DFT (r2SCAN) run on Na4BeP2 in R-3m finished: electric field gradient (EFG) Vzz at beryllium nuclei = -1.30 ×10²¹ V/m², asymmetry parameter of the electric field gradient at Be = 0.00, magnitude of e²qQ/h at the Be site = 1.67 MHz, frequency of the uppermost Be NQR line = 0.833 MHz, electric field gradient (EFG) Vzz at phosphorus nuclei = -1.61 ×10²¹ V/m², asymmetry parameter of the electric field gradient at P = 0.00
r2SCAN+U+rVV10 run on Ag3FeBr6 in P21 finished: mean Bader charge on silver atoms = 0.51 e, mean Bader charge on iron atoms = 1.39 e, mean Bader charge on bromine atoms = -0.49 e
DFT (r2SCAN) run on KLiTiSiO5 in P4/nmm finished: bulk modulus B0 = 106 GPa
DFT (r2SCAN) run on Ca4AgAl3 in Pmm2 (remark: metallic, and in good metals electrons carry most of the heat) finished: B/G = 1.73, longitudinal sound velocity vL = 4.86 km s⁻¹, speed of sound (transverse waves) = 2.78 km s⁻¹, average acoustic velocity = 3.09 km s⁻¹, θD = 304 K, theoretical minimum κL = 0.63 W/(m K)
HSE06 with spin–orbit coupling run on Zr3SiO8 in I-42m, hole carriers finished: maximum PF/τ at 300 K = 26 ×10¹⁰ W/(m K² s), maximum PF/τ at 600 K = 44 ×10¹⁰ W/(m K² s), maximum PF/τ at 900 K = 48 ×10¹⁰ W/(m K² s)
HSE06 with spin–orbit coupling run on Sr3SiO in Pnma, electrons finished: Seebeck coefficient S at T = 300 K and doping concentration 1e+18 cm⁻³ = -352 uV/K, Seebeck coefficient S at T = 300 K and doping concentration 1e+19 cm⁻³ = -182 uV/K, Seebeck coefficient S at T = 300 K and doping concentration 1e+20 cm⁻³ = -70 uV/K
r2SCAN+rVV10 run on K2La2Se3 in R-3m finished: formation energy = -1.83 eV per atom
r2SCAN with spin–orbit coupling run on BaGe2F6 in C2/c, hole carriers finished: Seebeck coefficient S at T = 300 K and doping concentration 1e+18 cm⁻³ = 622 uV/K, Seebeck coefficient S at T = 300 K and doping concentration 1e+19 cm⁻³ = 424 uV/K, Seebeck coefficient S at T = 300 K and doping concentration 1e+20 cm⁻³ = 231 uV/K, Seebeck coefficient S at T = 300 K and doping concentration 1e+21 cm⁻³ = 72 uV/K
DFT (r2SCAN) run on Sr2MgGa3 in Fmmm finished: average atomic basin volume of strontium from Bader analysis = 20.9 Å³, average atomic basin volume of magnesium from Bader analysis = 12.5 Å³, average atomic basin volume of gallium from Bader analysis = 34.7 Å³
optPBE-vdW run on Ta3Mo5 in I4mm, Ti substituting for Ta (next to 8 Mo and 6 Ta), 1 in 12 finished: density of states within about 0.4 eV of the Fermi energy = 0.584 states/eV per atom
DFT (r2SCAN) run on YbPtSn in P-62m finished: Yb 5d contribution to N(EF) in states per eV per Yb atom = 0.53, Yb 4f contribution to N(EF) in states per eV per Yb atom = 1.63, Pt 5d contribution to N(EF) in states per eV per Pt atom = 0.26, Sn 5s contribution to N(EF) in states per eV per Sn atom = 0.026, Sn 5p contribution to N(EF) in states per eV per Sn atom = 0.69
HSE06 with spin–orbit coupling run on BaCaMgBi2 in Cmc21, electrons finished: Seebeck coefficient S at T = 300 K and doping concentration 1e+18 cm⁻³ = -226 uV/K, Seebeck coefficient S at T = 300 K and doping concentration 1e+19 cm⁻³ = -182 uV/K, Seebeck coefficient S at T = 300 K and doping concentration 1e+20 cm⁻³ = -54 uV/K
r2SCAN+rVV10 run on Na2UO4 in C2/m finished: formation energy = -2.76 eV per atom [experimental value: Na2UO4 (β): formation enthalpy -1884.6 kJ/mol (298.15 K, solution calorimetry)]
r2SCAN+rVV10 run on ZnO(10−10) (wurtzite type)–Bi(0001) interface finished: interface spacing = 2.48 Å
DFT (r2SCAN) run on SrCuScS3 in P21/m finished: G = 38.5 GPa, Young's modulus = 96.4 GPa, ν = 0.25, density ρ = 3.88 g/cm^3, bulk modulus = 64.1 GPa, elastic anisotropy index Aᵁ = 0.43
DFT (r2SCAN) run on ScHfTaO6 in P42nm, at T = 600 K finished: phonon frequency below which 50% of the heat is carried for a grain size of 100 nm = 89 cm⁻¹, phonon frequency below which 90% of the heat is carried for a grain size of 100 nm = 262 cm⁻¹
DFT (r2SCAN) run on NiRuP in F-43m finished: imaginary part of the interband dielectric function at 3 eV = 9.6, imaginary part of the interband dielectric function at 5 eV = 12
DFT (r2SCAN) run on NbCuZnAl in Pmmm (remark: metallic, and in good metals electrons carry most of the heat) finished: B/G = 1.77, longitudinal sound velocity vL = 6.02 km s⁻¹, speed of sound (transverse waves) = 3.42 km s⁻¹, average acoustic velocity = 3.80 km s⁻¹, θD = 463 K, theoretical minimum κL = 1.2 W/(m K)
DFT (r2SCAN) run on La3Au3Ga in C2/m finished: n(La 5d) per atom summed over filled states = 2.2, band center ε_5d − EF of occupied La states = -2.18 eV, n(La 4f) per atom summed over filled states = 0.2, band center ε_4f − EF of occupied La states = -1.97 eV, n(Au 5d) per atom summed over filled states = 9.5, band center ε_5d − EF of occupied Au states = -4.97 eV
r2SCAN+U run on CsRb2UF6 in R3 finished: conduction-band density-of-states effective mass = 0.39 m0, electron effective density of states (Nc) at 300 K = 6.1e+18 per cm³, ΔE to next CB (same spin) = 1.89 eV, E_CBM(opposite spin) − E_CBM = 0.06 eV, mdh* = 44 m0, Nv at 300 K = 7.3e+21 per cm³
DFT (r2SCAN) run on BaIrAl in Pnma finished: reflectance at a wavelength of 450 nm = 48 %, reflectance at a wavelength of 550 nm = 52 %, reflectance at a wavelength of 633 nm = 52 %, reflectance at a wavelength of 650 nm = 51 %
hybrid DFT (HSE06) run on Cs4AuHCl2 in P2/m, +0.5% [010] uniaxial strain finished: minimum optical phonon frequency ω_min at the Γ point (imaginary modes negative) = 24.59 cm⁻¹
r2SCAN+rVV10 run on EuI3 in Cmcm, (021) surface finished: vacuum work function = 6.49 eV
r2SCAN+rVV10 run on C20H20N4O18Tb2 in P-1 finished: G = 13.1 GPa, Young's modulus = 33.9 GPa, ν = 0.30, density ρ = 2.60 g/cm^3, bulk modulus = 23.6 GPa, elastic anisotropy index Aᵁ = 2.8
PBEsol+DMFT run on MoAl8 in I4/mmm finished: max. long-lived d moment (PM state) = 0.125 Bohr magnetons, largest instantaneous d-electron local moment = 1.724 Bohr magnetons, quasiparticle mass enhancement factor m*/mb = 1.038
DFT (r2SCAN) run on Mg3PdGa in Pmmn finished: reflectance at a wavelength of 450 nm = 74 %, reflectance at a wavelength of 550 nm = 70 %, reflectance at a wavelength of 633 nm = 69 %, reflectance at a wavelength of 650 nm = 69 %
B3LYP run on chromite (FeCr2O4) finished: calculated bandgap energy = 3.14 eV [experimental value: FeCr2O4 (Fddd): band gap 2.5 eV (single crystal, 10 K, optical conductivity onset from reflectivity)]
DFT (r2SCAN) run on AgAu5Si in P4/mmm finished: real part of the dielectric function at 633 nm = -16, ε″(633 nm) = 9.8
r2SCAN+rVV10 with HSE06 band edges run on wurtzite ZnTe in P63mc, O on Te's site finished: E_ZPL (hole capture, initial charge -1) = 1.75 eV, relaxation energy for hole capture in charge state -1 = 0.07 eV, peak emission energy Eem for hole capture at charge -1 (if radiative) = 1.69 eV, emission bandwidth at 300 K for hole capture by a center of charge -1 = 0.14 eV
DFT (r2SCAN) run on YbRhIn5 in P4/mmm finished: average atomic basin volume of ytterbium from Bader analysis = 16.9 Å³, average atomic basin volume of rhodium from Bader analysis = 21.6 Å³, average atomic basin volume of indium from Bader analysis = 24.1 Å³
DFT (r2SCAN) run on monoclinic zirconium(IV) oxide, C_O–Ga_Zr complex (remark: the host may rearrange around C_O–Ga_Zr(+5); C_O–Ga_Zr(+5) may not be converged) finished: metastable transition level (4+/5+) above Ev = 2.29 eV
r2SCAN+U run on BaNpO2(PO4)·H2O in P21/c finished: electric field gradient (EFG) Vzz at barium nuclei = 8.10 ×10²¹ V/m², asymmetry parameter of the electric field gradient at Ba = 0.40, magnitude of e²qQ/h at the Ba site = 46.2 MHz, frequency of the uppermost Ba NQR line = 23.7 MHz, electric field gradient (EFG) Vzz at phosphorus nuclei = 3.08 ×10²¹ V/m², asymmetry parameter of the electric field gradient at P = 0.82